Computed values

## AuNi gate on a-HfO2
r2SCAN with HSE06 band edges results
remark: a learned potential made the glass; doubtful
hole barrier height: 3.263 eV

## AuC2GeHf4 (P-6m2, No. 187), (0001) plane strained biaxially by +1.5%
rev-vdW-DF2 results
density of states within about 0.2 eV of the Fermi energy: 0.455 states/eV per atom

## tetragonal AgInS2
r²SCAN results
calculated band gap E_g: 0.81 eV
measured: band gap 1.9 eV (chalcopyrite, 298 K, low-temperature form)

## CoGaMn2 (F-43m, No. 216), (001) plane strained biaxially by +2.4%
HSE results
density of states within about 0.2 eV of the Fermi energy: 0.277 states/eV per atom
spin polarization P close to the Fermi level: -11.62 %
max. atomic spin moment m_s: 4.207 Bohr magnetons
E_strained − E_unstrained: -8.035 meV atom⁻¹
mean in-plane stress σ_∥ (positive = tensile): -0.236 GPa

## B3HfNb (Cmcm, No. 63)
r²SCAN results
remark: metallic, and in good metals electrons carry most of the heat
B/G: 1.15
longitudinal elastic wave velocity (v_l): 7.72 km s⁻¹
speed of sound (transverse waves): 4.90 km s⁻¹
average speed of sound: 5.39 km s⁻¹
Debye temperature T_D: 733 K
minimum phonon thermal conductivity: 2.0 W/mK

## AuCa2N (Cmcm, No. 63)
r²SCAN results
remark: without LO-TO splitting
highest optical phonon frequency at Γ: 470 1/cm

## Li4ZnCl6 (Cc)
r²SCAN results
conduction-band effective mass at 18° from the normal to the (001) plane: 0.45 m0
effective electron mass in the b direction: 0.53 m0
electron m* at 18° relative to the a axis: 0.55 m0

## Mg3Mo2O6 (C2/m, No. 12)
derived from the RPA on the spins' coupling (on r2SCAN+U's orbitals) results
ΔE_RPA = E(FM) − E(lowest antiparallel order): 448 meV per magnetic atom

## Mg63Zn8GeN48 (P3)
HSE results
calculated band gap E_g: 0.74 eV

## γ-B
r²SCAN results
ΔE_f: 0.03 eV per atom
measured: B (amorphous): formation enthalpy 0.9 kcal/mol (298.15 K, relative to beta crystalline boron)

## Ag2S (P4/nmm, No. 129)
r2SCAN+rVV10 results
principal EFG component V_zz at the Ag site: -15.8 ×10²¹ V/m²
electric field gradient asymmetry η at the silver nucleus: 0.10
principal EFG component V_zz at the S site: -1.32 ×10²¹ V/m²
electric field gradient asymmetry η at the sulfur nucleus: 0.00
magnitude of the S quadrupole coupling constant: 2.21 MHz
highest zero-field quadrupole resonance frequency of the S nuclei: 1.10 MHz

## Ag2MgSiTe4 (I-42m, No. 121)
r2SCAN+rVV10 results
calculated smallest direct band-gap energy E_g,dir: 0.99 eV

## AuCu6Ge2 (Immm, No. 71)
r²SCAN results
bandwidth of hyperbolic dispersion: 0.00 eV
average interband contribution to Im(ε) in the 800–2500 nm range: 50

## C18H10F8 (P-1)
r2SCAN+rVV10 results
average volume per atom: 10.1 A^3/atom
measured: volume 10.60 Å³/atom (100 K, diffraction)

## Ba3Sn2O7 (I4/mmm), Sb on Sn's site, in the growth that favours it most
r2SCAN with HSE06 band edges results
remark: further charges may be stable
energy of formation for net charge +1 with the electron chemical potential at the VBM: -3.04 eV

## O11V6 (103) surface (P-1, No. 2), outermost layer a half-occupied layer of O, subsurface a half-occupied layer of O, 2 O and 2 O
r²SCAN results
γ_surf: 0.92 J/m^2

## BaCa2Ga2Ge2 (Immm)
r²SCAN results
principal EFG component V_zz at the Ba site: -5.98 ×10²¹ V/m²
electric field gradient asymmetry η at the barium nucleus: 0.57
magnitude of the Ba quadrupole coupling constant: 34.1 MHz
highest zero-field quadrupole resonance frequency of the Ba nuclei: 18.0 MHz
principal EFG component V_zz at the Ca site: -0.68 ×10²¹ V/m²
electric field gradient asymmetry η at the calcium nucleus: 0.18

## CdHgS2 (Pmn21, No. 31)
r2SCAN+rVV10 results
calculated smallest direct band-gap energy E_g,dir: 0.62 eV
calculated fundamental gap including spin–orbit effects: 0.60 eV

## GaAlSn (F-43m)
HSE results
calculated band gap E_g: 0.00 eV

## Se4TiV2 (C2/m, No. 12)
r²SCAN results
largest on-site spin moment (sphere-integrated): 2.10 Bohr magnetons

## Zr5Sb3P (P63/mcm)
r²SCAN results
ħω_p (intraband, unscreened): 2.94 eV
lowest principal unscreened plasma frequency: 2.68 eV
lowest volume plasmon energy E_p: 18.16 eV
LSPR quality factor −ε′/ε″ (λ = 633 nm): 0.09
solar-weighted absorptance of an optically thick sample: 43 %
fraction of daylight transmitted by a 10-nm-thick film: 25 %

## SrSn0.25Ti0.75O3/Y0.5Bi0.5ScO3 heterostructure on SrTiO3(001)
a dielectric-dependent hybrid + SOC results
VBM of SrSn0.25Ti0.75O3 relative to Y0.5Bi0.5ScO3: -1.09 eV
calculated E_g(SrSn0.25Ti0.75O3): 3.81 eV
calculated E_g(Y0.5Bi0.5ScO3): 4.16 eV

## Hf2Pd9V (P4/mmm, No. 123)
r2SCAN + SOC results
spin contribution to the magnetization: 0.11 T

## Al3N4Y (Cm, No. 8), interstitial Ni
HSE results
remark: further charges may be stable
(2+/+) charge transition level above the VBM: 1.15 eV
(2+/+) charge transition level below the CBM: 2.59 eV
(+/0) charge transition level above the VBM: 1.98 eV
(+/0) charge transition level below the CBM: 1.76 eV

## Ca6NP2S (P21/c, No. 14)
HSE results
calculated band gap E_g: 0.00 eV

## BCCe (P212121, No. 19)
r²SCAN results
band center ε_2p − E_F of occupied C states: -4.18 eV

## BiICl4 (C2/c)
r2SCAN+rVV10 shifted to the HSE06 gap results
static refractive index n(0): 2.11
optical permittivity ε_opt: 4.47
refractive index at 589 nm: 2.22
Δn(λ → ∞): 0.423
birefringence (λ = 589 nm): 0.502
Abbe value: 13

## CaGe3S4 (Cmcm, No. 63), hole carriers
r2SCAN + SOC results
remark: The undoped crystal's own electrons and holes change the coefficient by 10 μV/K or more up to 10¹⁸ per cm³ at 900 K, and the second set's often at heavier doping and lower temperature too. Those values hang on the gap, and on giving electrons and holes the same relaxation time. r2SCAN usually makes a gap too narrow. HSE06 gives these bands a gap of 1.10 eV
maximum PF/τ at 300 K: 3.3 ×10¹⁰ W/(m K² s)
maximum PF/τ at 600 K: 14 ×10¹⁰ W/(m K² s)
maximum PF/τ at 900 K: 29 ×10¹⁰ W/(m K² s)

## MgCd2ZnSe4 (P-42m)
GAM results
bulk modulus B_0: 41 GPa

## C16H10N2OS (P-1, No. 2)
r2SCAN+rVV10 results
electron effective mass for density of states calculations: 12 m0
effective density of states for electrons at T = 300 K: 1.1e+21 per cm³
energy difference between the first and second conduction bands: 0.08 eV
m_h: 14 m0
hole DOS effective mass: 8.7 m0
effective valence band density of states (300 K): 6.4e+20 per cm³

## Ag2Ga2La (I4/mmm, No. 139)
r²SCAN results
bandwidth of hyperbolic dispersion: 0.00 eV
average interband contribution to Im(ε) in the 800–2500 nm range: 25

## O9Sr4Ta2 (P63/m, No. 176), Sr self-interstitial
r2SCAN with HSE06 band edges results
remark: further charges may be stable
ZPL position for hole capture by a center of charge +1: 3.81 eV
Franck–Condon relaxation energy on hole trapping by the +1 charge state: 1.10 eV
mean phonon energy of the q → q + 1 hole-capture transition with q = +1: 65 meV
S (Huang–Rhys, lower bound) for h⁺ capture at q = +1: 16.8
classical hole capture barrier (q = +1): 1.68 eV
emission peak energy for radiative hole capture in charge state +1: 2.72 eV